strontium trisulfide (space group P4̄2₁m), P substitutional on S, 2c site (0, 0.5, 0.19); r2SCAN with HSE06 band edges (remark: further charges may be stable); zero-phonon line for electron capture in charge state 0: 1.50 eV; Franck-Condon shift dFC for capture of an electron by a center of charge 0: 0.51 eV; mean phonon energy of the q → q − 1 electron-capture transition with q = 0: 31 meV; lower bound on the HR factor for electron capture at charge 0: 16.5; classical electron capture barrier for charge state 0: 0.47 eV; luminescence peak if a centre of charge 0 captures an electron radiatively: 0.98 eV
SrIrCo (space group Imma); DFT-PBEsol; bulk modulus B: 119 GPa
CuNCO (space group P2₁/m); r2SCAN+D3(BJ); conduction-band effective mass: 1.47 m_e
Mn₂PbAs₂ (space group I4/mmm); DFT-r2SCAN; magnetization μ_0M (r2SCAN): 0.00 T
SrLaAgSe₂S (space group Cmcm), Mg substitutional on La, at the chemical potential limit most favorable to the defect; r2SCAN+rVV10 with HSE06 band edges (remark: further charges may be stable); formation energy (EF = Eg/2): 0.79 eV
Pd₈BiAs₂ (space group P1̄); DFT-r2SCAN; Pd 4d PDOS at EF (states/eV/Pd atom): 0.23; Bi 6s PDOS at EF (states/eV/Bi atom): 0.064; Bi 6p PDOS at EF (states/eV/Bi atom): 0.39; As 4s PDOS at EF (states/eV/As atom): 0.055; As 4p PDOS at EF (states/eV/As atom): 0.31
Ca2IrPtZn (space group Imm2); DFT-r2SCAN; bulk modulus B: 92 GPa
Y₄GaC₂Bi (space group P6̄m2); DFT-r2SCAN; average QTAIM charge of Y: 1.73 e; average QTAIM charge of Ga: -1.32 e; average QTAIM charge of C: -2.31 e; average QTAIM charge of Bi: -0.98 e
C2H3O7PU (space group P21/c); r2SCAN+rVV10; electric field gradient (EFG) Vzz at uranium nuclei: 92.1 ×10²¹ V/m²; U-site field-gradient asymmetry parameter: 0.10; electric field gradient (EFG) Vzz at phosphorus nuclei: 3.15 ×10²¹ V/m²; P-site field-gradient asymmetry parameter: 0.63
rock-salt CaO (space group Fm-3m), +3% uniaxial strain along [110], other dimensions held; rigid-ion Morse (force field); minimum optical phonon frequency ω_min at the Γ point (imaginary modes negative): 339.2 cm^-1
CsNaNbF₆ (space group P3̄1c); r2SCAN shifted to the HSE06 gap; RI at 589 nm (polarization ⊥ c): 1.43; refractive index at 589 nm for light polarized along c: 1.42
HgIF (space group P2₁/m); r2SCAN+rVV10 shifted to the HSE06 gap; calculated absorption edge offset above Eg: 0.28 eV; photon energy at which the direct absorption coefficient reaches 10 μm⁻¹: 2.94 eV; direct optical absorption coefficient α at λ = 589 nm: 2.9 per μm; ideal solar cell efficiency η (thickness L = 0.5 μm, direct absorption): 18.9 %
Ba₂TaO₅ (space group Pnma); DFT-HSE06; calculated band gap: 2.25 eV
lutetium lithium fluoride (space group I4₁/a), T = 300 K; DFT-r2SCAN; 50% quantile of the κL-weighted phonon frequency distribution: 46 cm^-1; 90% quantile of the κL-weighted phonon frequency distribution: 176 cm^-1
Tl₃Y₂SbS₆ (space group C2/m); r2SCAN+rVV10; ∂Eg/∂p: -44.0 meV/GPa; calculated dE_g/d ln V: 2.28 eV; calculated slope of the minimum direct gap vs. ln(V/V0): 1.25 eV; bulk modulus of elasticity: 51.9 GPa
NaCeAgS₃ (space group P2₁/m); DFT-r2SCAN; average Bader volume of Na: 9.5 Å^3; average Bader volume of Ag: 21.5 Å^3; average Bader volume of Ce: 18.6 Å^3; average Bader volume of S: 31.4 Å^3
AuGaSe₂ (space group P4₂/m), ε_biax = +2% in the (110) plane; DFT-PBEsol; minimum optical phonon frequency ω_min at the Γ point (imaginary modes negative): 41.36 cm^-1
Ti₅IrPd₄ (space group P4/mmm); DFT-r2SCAN; DOS at the Fermi level (SOC included): 0.86 per eV per atom
AuCu₁₄Zn (space group Amm2), neutral Cu vacancy (site 1 of 7), 48-atom host supercell; r2SCAN+SOC; average DOS within approximately ±0.4 eV of the Fermi level: 0.291 states/eV per atom
V₂CrFe (space group P4/mmm); DFT-r2SCAN; (ρλ)_max (worst transport axis): 10.6 ×10⁻¹⁶ Ω m²; charge-current spin polarization Pj: -10 %
NaInGe₂O₆ pyroxene; DFT-r2SCAN; hole effective mass along [101̄]: 1.9 m_e; b-axis hole effective mass: 7.2 m_e; hole effective mass at 24° from the c* axis: 9.0 m_e
anatase HfO2 (space group I41/amd); DFT-r2SCAN; highest zone-centre vibrational wavenumber excluding the longitudinal-optical (LO) shift: 655 cm^-1; frequency of the most intense Raman mode in the 120–400 cm⁻¹ range: 225 cm^-1; Raman efficiency of the most intense line between 120 and 400 cm⁻¹: 34.9 10⁻⁹ per cm and steradian; area of the dominant Raman band in the 120–400 cm⁻¹ window normalised to the whole-spectrum area: 7 %; total Raman scattering efficiency in the 120–400 cm⁻¹ range (excluding LO modes): 51.5 10⁻⁹ per cm and steradian [measured: HfO2 (P21/c): highest zone-centre phonon = 773 cm⁻¹ (Raman scattering)]
RuGaCl₆ (space group R3̄); DFT-PBEsol (remark: without LO-TO splitting); highest-frequency Γ mode without LO–TO splitting: 331 cm^-1
half-Heusler GdPtSb, T = 600 K; DFT-r2SCAN; median mean free path (MFP) of heat-conducting phonons: 10 nm; median vg (heat carriers): 1.9 km/s; median τph (heat carriers): 5.6 ps
CaMnO₂ (space group Fd3̄m); r2SCAN+U; conduction-band effective mass: 0.39 m_e
Ni₂RhTe₄ (space group Imma); DFT-r2SCAN; electric field gradient (EFG) Vzz at rhodium nuclei: -3.33 ×10²¹ V/m²; Rh-site field-gradient asymmetry parameter: 0.08
RbAgNbBr₆ (space group P3̄1c); r2SCAN+rVV10; hull distance: 80 meV/atom; cohesion energy: 3.26 eV/atom; density ρ: 4.13 g/cm³
Mg₄SnO₅ (space group I4/mmm); r2SCAN+rVV10; atomic volume: 11.0 Å3/atom
LaY₄Al₅ (space group P4/mmm); DFT-r2SCAN; modulus of rigidity (G): 36.4 GPa; Young's modulus of elasticity: 91.5 GPa; Poisson's ratio: 0.26; density ρ: 4.32 g/cm³; bulk modulus of elasticity: 62.4 GPa; universal anisotropy index (5G_V/GR + KV/KR − 6): 3.3
LaBiGeN₂O₂ (space group P3m1); DFT-HSE06; calculated lowest direct bandgap: 2.724 eV
AgWO₄ (space group P1̄); r2SCAN+U; modulus of rigidity (G): 40 GPa; Young's modulus of elasticity: 105 GPa
Na2Te (space group Fm-3m); DFT-r2SCAN; atomic volume: 32.1 Å3/atom [measured: volume = 32.60 Å³/atom (diffraction)]